Simulation summary

With r2SCAN+U, we obtain for cubic double perovskite Sr₂CrSbO₆ a maximum spin moment within an atomic sphere of 2.41 μ_B. In the lab, Sr2CrSbO6 (P-1) shows an ordered moment of 2.368 μB (for Cr, 2 K, neutron powder diffraction). Calculations on CaEu3V4O12 (Pm) with r2SCAN+U yield a Eu 5d PDOS per atom integrated over occupied states of 1.0, a barycentre of the filled part of the Eu 5d band referenced to the Fermi energy of -4.96 eV, a Eu 4f PDOS per atom integrated over occupied states of 6.6, a barycentre of the filled part of the Eu 4f band referenced to the Fermi energy of -0.75 eV, a V 3d PDOS per atom integrated over occupied states of 3.0 and a barycentre of the filled part of the V 3d band referenced to the Fermi energy of -3.86 eV. Calculations on Al4 As1 S3 (I4/mmm) (+1.2% axial strain in the [001] direction) with DFT-HSE06 yield a lowest optical-branch frequency at the BZ center (negative for an imaginary mode) of -30.64 cm⁻¹. Calculations on B1 Hf2 In1 (P6₃/mmc) with DFT-r2SCAN yield a calculated bandgap of 0.00 eV. Calculations on Ba2 Br2 Hg1 O2 (C2/m) (ε = +2.4% along [001], all other strain components zero) with DFT-r2SCAN yield an ε(0) of 10.5. Calculations on Hf5 N3 Zr1 (C2/m) with DFT-r2SCAN yield an elongation of the crystal's equilibrium form of 1.04, a flatness of the Wulff polyhedron of 1.006, an average surface energy of the equilibrium crystal shape of 2.17 J/m², a formation energy of a 5 nm nanoparticle of -1.083 eV atom⁻¹ and a degree of sphericity of the equilibrium crystal habit of 0.93. Calculations on In3Al5O12 (Ia-3d) (temperature: 300) with Boltzmann equation in r2SCAN yield a BTE-calculated mean phonon thermal conductivity κ_ph at 300 K using the r²SCAN functional of 3.38 W m⁻¹ K⁻¹, a lowest directional κ_L at 300 K (r2SCAN, phonon BTE) of 3.38 W m⁻¹ K⁻¹, a κ_L anisotropy (max/min) at 300 K from the r²SCAN phonon BTE of 1.00, a r2SCAN average phonon linewidth-to-frequency ratio at 300 K of 3.1 % and a proportion of the phonon thermal conductivity due to interband tunnelling at 300 K in r2SCAN of 42 %. With r2SCAN shifted to the HSE06 gap, we obtain for Rb3ReF8 (P63mc) a n(0) of 1.52, an ε_∞ of 2.31, a refractive index n (λ = 589 nm) of 1.53, an optical birefringence (λ → ∞) of 0.011, a birefringence value (Δn) at λ = 589 nm of 0.012 and a reciprocal dispersive power of 68. With DFT-PBEsol, we obtain for Au1 Cu1 Ga2 Se4 (I4̄) a Hill-averaged shear modulus G_H of 24.00 GPa, a polycrystalline Young's modulus (Hill) of 64.48 GPa, a C11 of 90.13 GPa, a C12 of 58.77 GPa, a C13 of 58.15 GPa and a C33 of 87.66 GPa. Calculations on hafnium tritelluride (P2₁/m) with r2SCAN+rVV10 yield a density of states N(E) averaged over approximately E_F ± 0.4 eV of 0.296 states/eV per atom. Calculations on Sr4Nb5O15 (C2/m) with DFT-r2SCAN yield a second-order elastic constant C11 of 369 GPa, a second-order elastic constant C12 of 106 GPa, a second-order elastic constant C13 of 116 GPa, a second-order elastic constant C22 of 322 GPa, a second-order elastic constant C23 of 157 GPa and a second-order elastic constant C33 of 315 GPa. Calculations on Cs5AgCl4 (I4/mmm) (on the lattice of Cs5AgBr4) with DFT-r2SCAN yield a lowest optical-branch frequency at the BZ center (negative for an imaginary mode) of 17.08 cm⁻¹, a direction-averaged optical dielectric constant of 2.663 and a mean long-wavelength refractive index of 1.632. With DFT-r2SCAN, we obtain for Ag1 Y1 (Pnma) a density of states at the Fermi level of 0.77 per eV per atom. With PBEsol+DMFT, we obtain for Ge1 Mg1 V1 (P4/nmm) (at 2 GPa) a long-time d-shell moment in the paramagnet (maximum over sites) of 0.305 μ_B, a max. instantaneous d moment of 1.916 μ_B and a m*/m_band of 1.349. With DFT-r2SCAN, we obtain for TlCuTcF6 (P312) a net magnetization of 0.33 μB/atom. With DFT-r2SCAN, we obtain for V6NiIr (Pm-3) a B_0 of 235 GPa. Calculations on hole transport in Cu4 Na2 S3 (C2/m) with HSE06 + SOC yield a maximum S²σ/τ at 300 K of 8.3 ×10¹⁰ W/(m K² s), a maximum S²σ/τ at 600 K of 20 ×10¹⁰ W/(m K² s) and a maximum S²σ/τ at 900 K of 29 ×10¹⁰ W/(m K² s). With HSE06 + SOC, we obtain for N2 Sc1 Y1 (P4/mmm) an undoped Seebeck coefficient at 600 K of -305 μV K⁻¹ and an undoped Seebeck coefficient at 900 K of -208 μV K⁻¹. With DFT-r2SCAN, we obtain for Ni1 Sc3 Zn2 (Cmmm) a second-order elastic constant C11 of 162 GPa, a second-order elastic constant C12 of 36.3 GPa, a second-order elastic constant C13 of 69.7 GPa, a second-order elastic constant C22 of 169 GPa, a second-order elastic constant C23 of 72.7 GPa and a second-order elastic constant C33 of 134 GPa. With DFT-HSE06, we obtain for Li2BaBe4O6 (P4/ncc) a calculated direct band gap of 7.02 eV and a bandgap calculated with spin–orbit coupling (SOC) of 6.90 eV. Measurements on it find a band gap of 3.8 eV (undoped). Calculations on lithium permanganate (Cmcm) with HSE06+BSE yield a lowest direct exciton binding energy of 2.445 eV. Calculations on N substituting for P paired with a P-site vacancy in gallium phosphide with DFT-r2SCAN (remark: N_P–v_P can rearrange into a lower defect; v_P can rearrange into a lower defect) yield a pairing energy (N_P× + V_P••• → (N_P-V_P)•••, energy released on pairing) of 0.15 eV, a pairing energy (N_P× + V_P• → (N_P-V_P)•, energy released on pairing) of 0.11 eV and a pairing energy (N_P× + V_P′ → (N_P-V_P)′, energy released on pairing) of 0.21 eV. Calculations on Mg1 Zn8 (I4/mmm) with DFT-r2SCAN yield a second-order elastic constant C11 of 89.4 GPa, a second-order elastic constant C12 of 86.0 GPa, a second-order elastic constant C13 of 60.8 GPa, a second-order elastic constant C33 of 120 GPa, a second-order elastic constant C44 of 11.5 GPa and a second-order elastic constant C66 of 33.1 GPa. Calculations on Li4 O5 Re1 (P1̄) with DFT-r2SCAN yield a Re local moment of 0.41 μ_B. With r2SCAN+rVV10, we obtain for Sc2TeS2 (Immm) a lattice contribution to the thermal conductivity at 300 K, maximized over direction (Boltzmann equation, r2SCAN functional) of 7.97 W m⁻¹ K⁻¹. With r2SCAN+rVV10, we obtain for Cd1 In4 P4 Se1 (R3m) an average second-order on-site IFC of Cd atoms of 95 N/m, an average second-order on-site IFC of In atoms of 145 N/m, an average second-order on-site IFC of P atoms of 164 N/m and an average second-order on-site IFC of Se atoms of 121 N/m. Calculations on YZrPd2 (Amm2) with DFT-r2SCAN yield a formation energy from the elements of -0.76 eV atom⁻¹. With r2SCAN+rVV10, we obtain for Im-3m W(100) on Imm2 SrSi6N8(100), fit 3 a shortest nearest-neighbour distance across the interface of 1.91 Å and an interface dipole barrier of -0.229 eV. Calculations on Cd(0001) [P6₃/mmc] grown on ScPtSb(110) [F4̄3m] with r2SCAN+rVV10 yield a shortest nearest-neighbour distance across the interface of 2.85 Å and an interface dipole barrier of -0.21 eV. With DFT-HSE06, we obtain for V3Mo2 (R-3m) (-2.25% uniaxial strain along [0001]) a lowest optical-branch frequency at the BZ center (negative for an imaginary mode) of 210.7 cm⁻¹. With DFT-r2SCAN, we obtain for Ba3Hf2O7 (I4/mmm) a relative change in cell parameter a (%) for a relative volume change of 1% of 0.31 and a percentage lattice strain Δc/c at 1% volume dilatation of 0.39. Calculations on a (101̄0)-oriented surface of Fe1 Sb2 Y6 (P6̄2m) (outermost layer Y, subsurface Sb and Y) with r2SCAN+rVV10 yield a surface energy per unit area of 1.04 J/m².